Computed values

Calculations on orthorhombic AcFeO₃ in Imma (element: O) with harmonic phonons in HSE06 (as a correction to r2SCAN's, with PBEsol+U's Born charges) yield an upper-to-lower edge frequency ratio of the lowest phonon band gap (HSE06, 1 if no gap) of 1.1, a zero-point vibrational energy calculated with HSE06 of 54.8 meV atom⁻¹, a phonon entropy at 298 K calculated with the HSE06 hybrid functional of 119.0 J/(mol K), a heat capacity at 298 K in the harmonic approximation (HSE06) of 102.5 J/(mol K), an average vibrational frequency of oxygen atoms with the HSE06 hybrid functional of 373 1/cm and a HSE06-calculated mean force constant of the oxygen sublattice of 154 N/m.
With harmonic phonons in HSE06 (as a correction to r2SCAN's), we obtain for CF-type monocalcium aluminate (CaAl2O4) an upper-to-lower edge frequency ratio of the lowest phonon band gap (HSE06, 1 if no gap) of 1, a zero-point vibrational energy calculated with HSE06 of 81.9 meV atom⁻¹, a phonon entropy at 298 K calculated with the HSE06 hybrid functional of 87.5 J/(mol K) and a heat capacity at 298 K in the harmonic approximation (HSE06) of 120.4 J/(mol K). In the lab, CaAl2O4 (P21/c) shows a standard entropy of 114.2 J/(mol K) (298.15 K) and a heat capacity of 120.8 J/(mol K) (298.15 K).
With harmonic phonons in HSE06 (with PBEsol+U's Born charges), we obtain for monoclinic Ca₂GeVO₆ in P2₁/c (element: Ge) an upper-to-lower edge frequency ratio of the lowest phonon band gap (HSE06, 1 if no gap) of 1.14, a zero-point vibrational energy calculated with HSE06 of 67.4 meV atom⁻¹, a phonon entropy at 298 K calculated with the HSE06 hybrid functional of 178 J/(mol K), a heat capacity at 298 K in the harmonic approximation (HSE06) of 191 J/(mol K), a Ge phonon band center from HSE06 of 275 1/cm and a HSE06-calculated mean force constant of the germanium sublattice of 399 N/m.
With harmonic phonons in HSE06 (as a correction to r2SCAN's), we obtain for tetragonal BaZrO₃ (barium zirconate) in I4/mcm an upper-to-lower edge frequency ratio of the lowest phonon band gap (HSE06, 1 if no gap) of 1.03, a zero-point vibrational energy calculated with HSE06 of 52.3 meV atom⁻¹, a phonon entropy at 298 K calculated with the HSE06 hybrid functional of 127.5 J/(mol K) and a heat capacity at 298 K in the harmonic approximation (HSE06) of 104.0 J/(mol K). As measured, BaZrO3 (Pm-3m) has a heat capacity of 101.7 J/(mol K) (powder, 298.15 K, drop calorimetry). As measured, BaZrO3 (cubic, Pm-3m) has a standard entropy of 125 J/(mol K).
Calculations on orthorhombic Cu₂O (copper(I) oxide) in Cmce (element: Cu) with harmonic phonons in HSE06 (as a correction to r2SCAN's) yield an upper-to-lower edge frequency ratio of the lowest phonon band gap (HSE06, 1 if no gap) of 1.06, a zero-point vibrational energy calculated with HSE06 of 47.7 meV atom⁻¹, a phonon entropy at 298 K calculated with the HSE06 hybrid functional of 88.8 J/(mol K), a heat capacity at 298 K in the harmonic approximation (HSE06) of 63.3 J/(mol K), a Cu phonon band center from HSE06 of 154 1/cm and a HSE06-calculated mean force constant of the copper sublattice of 142 N/m. In experiments on Cu2O (cubic, Pn-3m), the standard entropy is 92.9 J/(mol K) (298 K). In experiments on Cu2O (cuprite, Pn-3m), the heat capacity is 63.64 J/(mol K) (298 K).
Calculations on calcium ferrite-type strontium scandate (SrSc2O4) (element: Sr) with harmonic phonons in HSE06 (as a correction to r2SCAN's) yield an upper-to-lower edge frequency ratio of the lowest phonon band gap (HSE06, 1 if no gap) of 1, a zero-point vibrational energy calculated with HSE06 of 62.2 meV atom⁻¹, a phonon entropy at 298 K calculated with the HSE06 hybrid functional of 130.2 J/(mol K), a heat capacity at 298 K in the harmonic approximation (HSE06) of 138.6 J/(mol K), a Sr phonon band center from HSE06 of 157 1/cm and a HSE06-calculated mean force constant of the strontium sublattice of 149 N/m.
Calculations on monoclinic VP₂O₆ in C2/c (element: V) with harmonic phonons in HSE06 (as a correction to r2SCAN's, with PBEsol+U's Born charges) yield an upper-to-lower edge frequency ratio of the lowest phonon band gap (HSE06, 1 if no gap) of 1.13, a zero-point vibrational energy calculated with HSE06 of 99.9 meV atom⁻¹, a phonon entropy at 298 K calculated with the HSE06 hybrid functional of 129.6 J/(mol K), a heat capacity at 298 K in the harmonic approximation (HSE06) of 139.5 J/(mol K), a V phonon band center from HSE06 of 251 1/cm and a HSE06-calculated mean force constant of the vanadium sublattice of 222 N/m.
With harmonic phonons in HSE06 (as a correction to r2SCAN's), we obtain for BN in F-43m an upper-to-lower edge frequency ratio of the lowest phonon band gap (HSE06, 1 if no gap) of 1, a zero-point vibrational energy calculated with HSE06 of 162.9 meV atom⁻¹, a phonon entropy at 298 K calculated with the HSE06 hybrid functional of 6.2 J/(mol K) and a heat capacity at 298 K in the harmonic approximation (HSE06) of 15.2 J/(mol K). Experiment gives it a heat capacity of 15.96 J/(mol K) (300 K, handbook value). Experiment gives BN (phase not stated) a standard entropy of 3.67 cal/(mol K) (298 K).
With harmonic phonons in HSE06 (as a correction to r2SCAN's), we obtain for orthorhombic Y₂ZrO₅ in Pnma an upper-to-lower edge frequency ratio of the lowest phonon band gap (HSE06, 1 if no gap) of 1, a zero-point vibrational energy calculated with HSE06 of 64.0 meV atom⁻¹, a phonon entropy at 298 K calculated with the HSE06 hybrid functional of 148.0 J/(mol K) and a heat capacity at 298 K in the harmonic approximation (HSE06) of 156.0 J/(mol K).
Calculations on cubic SrPd₃O₄ in Pm-3n (element: Sr) with harmonic phonons in HSE06 (as a correction to r2SCAN's) yield an upper-to-lower edge frequency ratio of the lowest phonon band gap (HSE06, 1 if no gap) of 1.22, a zero-point vibrational energy calculated with HSE06 of 60.7 meV atom⁻¹, a phonon entropy at 298 K calculated with the HSE06 hybrid functional of 163.2 J/(mol K), a heat capacity at 298 K in the harmonic approximation (HSE06) of 158.4 J/(mol K), a Sr phonon band center from HSE06 of 169 1/cm and a HSE06-calculated mean force constant of the strontium sublattice of 165 N/m.
With harmonic phonons in HSE06 (as a correction to r2SCAN's), we obtain for rhombohedral MgHfO₃ (magnesium hafnate) in R-3 (element: O) an upper-to-lower edge frequency ratio of the lowest phonon band gap (HSE06, 1 if no gap) of 1, a zero-point vibrational energy calculated with HSE06 of 67.7 meV atom⁻¹, a phonon entropy at 298 K calculated with the HSE06 hybrid functional of 90.0 J/(mol K), a heat capacity at 298 K in the harmonic approximation (HSE06) of 95.0 J/(mol K), an average vibrational frequency of oxygen atoms with the HSE06 hybrid functional of 451 1/cm and a HSE06-calculated mean force constant of the oxygen sublattice of 213 N/m.